{"compound": "O8 Rb3 Ta1", "space_group": "I-42m", "method": "PBEsol", "V/N [Å3/atom]": 16.5, "lab value": "volume 16.76 Å³/atom (diffraction)"}
{"compound": "GeSb2Se4", "space_group": "R3m", "system": "sheet, 1 layer", "method": "LDA", "cleavage energy [J m⁻²]": 0.35}
{"compound": "B1 Be4 N1", "space_group": "P4/mmm", "method": "r2SCAN", "crystallographic density Dx [g/cm^3]": 2.36, "cohesive energy per atom [eV/atom]": 4.69, "N(EF) [per eV per atom]": 0.02}
{"compound": "CsCl-type RuSi", "space_group": "Pm-3m", "system": "ε_[110] = -1.5%, uniaxial", "method": "PBEsol", "V/N [Å3/atom]": 12.3}
{"compound": "AlB2N2P", "space_group": "I-4m2", "method": "LDA", "E_f [eV/atom]": -0.82}
{"compound": "Fe6 Na3 O10", "space_group": "Pna2_1", "method": "r²SCAN+U", "crystallographic density Dx [g/cm^3]": 3.57, "decomposition energy ΔEd (compound minus competing phases) [meV atom⁻¹]": 63}
{"compound": "alpha-Sc", "system": "(0001) surface plane", "method": "PBE", "work function Φ [eV]": 3.52, "lab value": "Sc (hcp, P63/mmc): work function 3.5 eV"}
{"compound": "CuFeOF3", "space_group": "P-1", "method": "r²SCAN+rVV10", "total magnetic moment per atom [Bohr magnetons per atom]": 0.00}
{"compound": "Al2 As7 B3 Ga2", "space_group": "I-4m2", "method": "PBEsol", "remark": "without LO-TO splitting", "highest phonon wavenumber at q = 0 (without LO–TO splitting) [cm⁻¹]": 599}
{"compound": "MgSeI6", "space_group": "P312", "method": "HSE06", "calculated energy band gap [eV]": 1.94}
{"compound": "CoGaAl2O6", "space_group": "R3", "method": "PET-OMAD, quasi-harmonic to first order (on a structure that the potential relaxed and DFT didn't)", "orientationally averaged coefficient of linear thermal expansion α at 300 K from a machine-learned interatomic potential [ppm/°C]": 6.2, "average linear CTE (300–1000 K, MLIP) [ppm/°C]": 8.2, "MLIP-predicted mode-averaged Gruneisen parameter at T = 300 K": 1.32, "a-axis CTE at 300 K (MLIP) [ppm/°C]": 5.4, "coefficient of thermal expansion in the b direction at 300 K calculated with a machine learning interatomic potential [ppm/°C]": 5.4, "coefficient of linear thermal expansion parallel to c at 300 K (machine learning force field) [ppm/°C]": 7.8}
{"compound": "ordered Ga0.5Al0.5N", "space_group": "R3m", "method": "PBEsol", "minimum optical phonon frequency ω_min at the Γ point (imaginary modes negative) [cm⁻¹]": 111.9, "orientation-averaged phonon thermal conductivity at 300 K [W m-1 K-1]": 110.8, "in-plane (⊥ c) lattice thermal conductivity at 300 K [W m-1 K-1]": 136.9, "average κL at 300 K (isotopically pure) [W m-1 K-1]": 120.7}
{"compound": "B1 Ga1 P1 Sb1", "space_group": "P3m1", "system": "(0001) in-plane biaxial strain of +2%", "method": "PBEsol", "remark": "without LO-TO splitting", "highest phonon wavenumber at q = 0 (without LO–TO splitting) [cm⁻¹]": 656}
{"compound": "O6 Te1 Zn3", "space_group": "R3", "method": "r2SCAN", "total magnetic moment per atom [Bohr magnetons per atom]": 0.00}
{"compound": "Mg1 N2 Ti1", "space_group": "Fd-3m", "method": "r2SCAN", "V/N [Å3/atom]": 9.8}
{"compound": "Mn1 Te1", "space_group": "P4/nmm", "method": "r²SCAN+rVV10", "shear modulus G [GPa]": 14, "E-modulus [GPa]": 33, "lab value": "Mn1 Te1 (F-43m): Young's modulus 34 GPa (film, nanoindentation on the)"}